{"formula": "Sc₀.₅In₀.₅NbO₄", "sg": "P2/c, No. 13", "case": "statistically disordered mixed crystal", "xc": "DFT-HSE06", "computed electronic band gap [eV]": 4.99}
{"formula": "monoclinic PtCo₃Fe", "sg": "P2₁/m, No. 11", "case": "(001) biaxial strain, ε = +0.75%", "xc": "DFT-PBEsol", "computed electronic band gap [eV]": 0.00}
{"formula": "rhombohedral InHg₂Ti₄C₃", "sg": "R3m, No. 160", "xc": "DFT-r2SCAN", "computed electronic band gap [eV]": 0.00}
{"formula": "monoclinic CsHF", "sg": "C2/m, No. 12", "case": "pressure: 4.5 GPa", "xc": "DD-RSH-CAM", "computed electronic band gap [eV]": 10.46}
{"formula": "beta-TaBiO₄", "xc": "DFT (LDA)", "computed electronic band gap [eV]": 2.86, "measured": "band gap 3.06 eV (powder, UV-vis diffuse reflectance)"}
{"formula": "rhombohedral Sn₃NO₄F₃", "sg": "R3, No. 146", "xc": "DFT (LDA)", "computed electronic band gap [eV]": 1.57}
{"formula": "trigonal Sn₂HfSr₂BaO₉", "sg": "P3m1, No. 156", "xc": "mTASK", "computed electronic band gap [eV]": 4.63}
{"formula": "orthorhombic Ga₂Ag₉Ba₃", "sg": "Immm, No. 71", "xc": "DFT-r2SCAN", "computed electronic band gap [eV]": 0.00}
{"formula": "orthorhombic Ga₂Cu₃Y", "sg": "Cmmm, No. 65", "xc": "DFT-HSE06", "computed electronic band gap [eV]": 0.00}
{"formula": "tetragonal Nb₂MnO₆", "sg": "P4₂/mnm, No. 136", "xc": "r2SCAN+U", "computed electronic band gap [eV]": 1.63}
{"formula": "orthorhombic Ag₂Br₂F", "sg": "Pnma, No. 62", "xc": "DFT-HSE06", "computed electronic band gap [eV]": 0.00}
{"formula": "tetragonal In₂ZnGeAs₄", "sg": "I4̄2m, No. 121", "case": "fixed ZnIn₂SnAs₄ cell", "xc": "DFT-PBEsol", "computed electronic band gap [eV]": 0.00}
{"formula": "tetragonal Ge₂Se₅", "sg": "P4₁2₁2, No. 92", "xc": "r2SCAN+rVV10", "computed electronic band gap [eV]": 1.69}
{"formula": "tetragonal ordered Sc₀.₂Ga₀.₈N", "sg": "I4/m, No. 87", "xc": "TASK", "computed electronic band gap [eV]": 2.78}
{"formula": "tetragonal NiSr₂H₄", "sg": "I4/mmm, No. 139", "xc": "DFT-r2SCAN", "computed electronic band gap [eV]": 0.42}
{"formula": "Cs2BrCl5", "sg": "P21/m", "xc": "r2SCAN+rVV10", "computed electronic band gap [eV]": 2.75}
{"formula": "ZnCoTe2O6", "sg": "P21/c", "xc": "DFT-HSE06", "computed electronic band gap [eV]": 3.84}
{"formula": "monoclinic ZnCu₂GeSTe₃", "sg": "Cm, No. 8", "xc": "DFT-HSE06", "remark": "doubtful", "computed electronic band gap [eV]": 0.50}
{"formula": "Cs3BaTc2O8", "sg": "P-3m1", "xc": "DFT-HSE06", "computed electronic band gap [eV]": 0.00}
{"formula": "trigonal AgRhK₂H₆", "sg": "P3̄m1, No. 164", "xc": "DFT-HSE06", "computed electronic band gap [eV]": 3.17}
{"formula": "orthorhombic MgV₅", "sg": "Cmmm, No. 65", "xc": "DFT-HSE06", "computed electronic band gap [eV]": 0.00}
{"formula": "monoclinic PtTi₁₅Si₁₆", "sg": "Cm, No. 8", "xc": "DFT-r2SCAN", "computed electronic band gap [eV]": 0.00}
{"formula": "tetragonal IrCaGe₃", "sg": "I4mm, No. 107", "xc": "DFT-r2SCAN", "computed electronic band gap [eV]": 0.00}
{"formula": "rhombohedral ordered In₀.₄Al₀.₆As₀.₈P₀.₂", "sg": "R3m, No. 160", "xc": "DFT-r2SCAN", "computed electronic band gap [eV]": 1.34}
{"formula": "orthorhombic NpAcPO₂", "sg": "Cmcm, No. 63", "xc": "DFT-HSE06", "computed electronic band gap [eV]": 0.00}
{"formula": "C28H28N2NiO2S4", "sg": "P-1", "xc": "DFT-HSE06", "computed electronic band gap [eV]": 3.06}
{"formula": "triclinic CoCuSe₆", "sg": "P1̄, No. 2", "xc": "DFT-r2SCAN", "computed electronic band gap [eV]": 0.00}
{"formula": "chalcopyrite InLiSe₂", "xc": "DFT-HSE06", "computed electronic band gap [eV]": 2.61, "measured": "InLiSe2 (Pna21): band gap 2.85 eV"}
{"formula": "Po2Bi2S", "case": "sheet", "xc": "HSE06+D3", "computed electronic band gap [eV]": 1.07}
{"formula": "triclinic HgSeCl", "sg": "P1̄, No. 2", "xc": "DFT-HSE06", "computed electronic band gap [eV]": 1.37}
{"formula": "tetragonal ZnRhHf₄", "sg": "P4/mmm, No. 123", "case": "(001) biaxial strain, ε = +3%", "xc": "DFT-HSE06", "computed electronic band gap [eV]": 0.00}
{"formula": "tetragonal ScCuGeS₄", "sg": "I4̄, No. 82", "xc": "DD-RSH-CAM", "computed electronic band gap [eV]": 2.96}